First-principles data

Q: What does r2SCAN with HSE06 band edges give for a Se interstitial (Se(i)) in LaSeF (P63/mmc) (remark: further charges may be stable)?
A: The zero-phonon line energy E_ZPL for capture of an electron by the defect with charge +2 is 1.98 eV, the relaxation energy for electron capture in charge state +2 is 1.51 eV, the avg. phonon energy (e⁻ capture at q = +2) is 16 meV, the HR factor S, lower limit (e⁻ capture, charge state +2) is 95.6 and the classical barrier for nonradiative electron capture in the +2 charge state is 0.04 eV.

Task: estimate the r2SCAN+rVV10 result for C22H32N2NiO10 (P1).
Answer: electron effective mass m* 35.00 m₀

Task: estimate the r²SCAN result for Ca5Zn3 (I4/mcm) (remark: has imaginary modes).
Answer: most negative vibrational frequency of the lattice -34 cm-1 and high-frequency edge of the phonon DOS 186 cm-1

Q: What does r²SCAN give for Hf3Fe2Rh (P4/mmm)?
A: The absorption cross section per particle volume (C_abs/V) for a small sphere immersed in water, 400 to 700 nm is 12 μm²/μm³ and the absorption cross section per particle volume (C_abs/V) for a small sphere immersed in water, 700 to 1350 nm is 6.2 μm²/μm³.

Q: What does r²SCAN give for La4NiSi3 (0 1 1) (Pmm2) (terminated by half a layer of La, with 2 La and NiSi beneath)?
A: The WF is 2.70 eV.

Task: estimate the r²SCAN result for Cs2U2O7 (C2/m) (at a temperature of 300 K).
Answer: κL along a in a single 100 nm grain 1.6 W/mK, b-axis lattice thermal conductivity of a single 100 nm grain 1.7 W/mK and c-axis lattice thermal conductivity of a single 100 nm grain 0.81 W/mK

Q: What does r²SCAN give for Cd3SiO5 (1 0 1) (P4/nmm) (atoms: as cut, against: InP)?
A: The surface ionization potential (semilocal DFT) is 5.61 eV, the surface χ (semilocal DFT) is 4.05 eV, the ΔEc relative to InP without a hybrid functional is 0.29 eV, the Ev(InP) − Ev at the semilocal DFT level is 0.24 eV and the lower of the electron and hole injection barriers from InP in non-hybrid DFT is 0.24 eV.

Task: estimate the r²SCAN result for ordered Si0.5Ge0.5 (Fmmm) (at a pressure of 2 GPa) (remark: without LO-TO splitting).
Answer: highest-frequency Γ mode without LO–TO splitting 512 cm-1
As measured, Si0.5Ge0.5 (diamond-type random alloy, Fd-3m) has a highest zone-centre phonon of 490 cm⁻¹ (film, 300 K, Raman scattering).

Q: What does r²SCAN give for Cs2RbLuH6 (Fm-3m)?
A: The ρ is 3.90 g cm⁻³ and the cohesive energy Ec is 2.44 eV per atom.

Q: What does MACE-MPA-0 (machine-learned potential) give for InB3AsSb3 (Amm2)?
A: The average volume per atom is 20.8 Å³ per atom.

Q: What does r²SCAN give for Al2Sn2S5 (Pna21)?
A: The stiffness coefficient c44 is 25.0 GPa, the stiffness coefficient c55 is 12.9 GPa and the stiffness coefficient c66 is 10.6 GPa.

Q: What does r2SCAN+U+rVV10 give for Rb2LiTiBr6 (C2/m)?
A: The effective mass of holes in a direction inclined at 3° to [101] is 2.7 m₀, the valence-band hole effective mass at an angle of 27° to c is 2.9 m₀ and the hole mass along the b-axis is 11 m₀.

Task: estimate the HSE06 result for Mo2CuAl (P4/mmm) (on the lattice of Ti2CuAl).
Answer: DOS within ~0.2 eV of EF 0.396 states/eV per atom and ⟨vF⟩ 5.999 10⁵ m/s

Task: estimate the HSE06 result for rock-salt ZrS.
Answer: ⟨vF⟩ 9.427 10⁵ m/s and structural energy difference relative to the P4/nmm form 119.8 meV/atom

Task: estimate the r²SCAN result for Ag2Nb3TeSe6 (Amm2).
Answer: real part of the dielectric function at 633 nm 10 and dielectric loss factor ε″ at 633 nm wavelength 9.7

Task: estimate the HSE06 result for SrAg2TiS4 (I222).
Answer: calculated Eg (direct) 1.02 eV and bandgap calculated with spin–orbit coupling (SOC) 1.02 eV